DFT results

TlFeO2 in Pnma, #62
functional: r²SCAN+U
volume: 16.8 Å³/atom

Mg3Zn3GeO8 in C2/m
functional: r2SCAN
volume: 10.0 Å³/atom

Mg2ZnSe2S in Cmc21, #36
functional: HSE06
volume: 24.1 Å³/atom

xenotime-type scandium arsenate
functional: rSCAN
volume: 11.6 Å³/atom

A15 V3Ge in Pm-3n, #223
functional: vdW-DF3-opt1
volume: 13.1 Å³/atom
experiment: volume = 13.65 Å³/atom (diffraction)

RuWO4 in P-421m, #113, superlattice, 2/2 stacking
functional: PBEsol
volume: 10.7 Å³/atom

Nd(HCO2)(SO4)·H2O in P41
functional: r2SCAN
volume: 11.0 Å³/atom
experiment: volume = 10.94 Å³/atom (296 K, diffraction)

Mg30CoHfO32 in P4/mmm, #123
functional: r²SCAN+U
volume: 9.5 Å³/atom

Zn(NO3)2 in R3
functional: r²SCAN+rVV10
volume: 10.5 Å³/atom

BaCuS2 in P4/nmm, #129
functional: r2SCAN
volume: 22.7 Å³/atom

inverse spinel Cd2SnO4 in Imma
functional: PET-OMAD-S (machine-learned potential)
volume: 14.0 Å³/atom
experiment: Cd2SnO4 (Pbam): volume = 12.51 Å³/atom (diffraction)

TiRuTeO7 in C2221, #20
functional: r²SCAN+rVV10
volume: 10.6 Å³/atom